Laboratory data

formula, source, unit cell volume
"Tb (hcp, P63/mmc, 2 atoms per cell, 298 K)", measured, "64.28 Å³, or 32.14 Å³ per atom"
"SmN (Fm-3m, 8 atoms per cell, diffraction)", measured, "127.1 Å³, or 15.89 Å³ per atom"
"MgHo2Se4 (spinel, Fd-3m, 56 atoms per cell)", measured, "1513 Å³, or 27.02 Å³ per atom"
"NdSi2Ni2 (I4/mmm, Z = 2, diffraction)", measured, "154.7 Å³, or 15.47 Å³ per atom"
"RbNdS2 (R-3m, hexagonal axes, Z = 3, Guinier powder diffraction)", measured, "347.9 Å³, or 28.99 Å³ per atom"
"K4HgAs2 (R-3m, hexagonal axes, 21 atoms per cell, diffraction)", measured, "796.6 Å³, or 37.93 Å³ per atom"
"FeTa3S6 (ordered 2s-NbS2 superstructure, P6322, 20 atoms per cell, X-ray powder diffraction)", measured, "350.5 Å³, or 17.53 Å³ per atom"
"NaSi2H3O6 (Fdd2, Z = 16, diffraction)", measured, "2091 Å³, or 10.89 Å³ per atom"
"Ni2Ga3 (D5_13, P-3m1, Z = 1)", measured, "69.46 Å³, or 13.89 Å³ per atom"
"TlC6OF5 (P-1, 26 atoms per cell, 213 K, diffraction)", measured, "348.8 Å³, or 13.41 Å³ per atom"
"Cs2AgSbBr6 (Fm-3m, 40 atoms per cell, single crystal, single-crystal X-ray diffraction)", measured, "1389 Å³, or 34.73 Å³ per atom"
"Sc2W3O12 (Pbcn, 68 atoms per cell, 150 K, diffraction)", measured, "1237 Å³, or 18.19 Å³ per atom"
"Gd2(Zn2Ge)3 (P-62m, Z = 1, X-ray powder diffraction)", measured, "201.2 Å³, or 18.29 Å³ per atom"
"SiO2 (P3221, Z = 3, diffraction)", measured, "113 Å³, or 12.55 Å³ per atom"
"Sn(Mo3S4)2 (R-3, hexagonal axes, 45 atoms per cell, powder, diffraction)", measured, "828.5 Å³, or 18.41 Å³ per atom"
"PbFe3(OH)6(PO4)(SO4) (corkite, R3m, hexagonal axes, Z = 3)", measured, "772 Å³, or 9.90 Å³ per atom"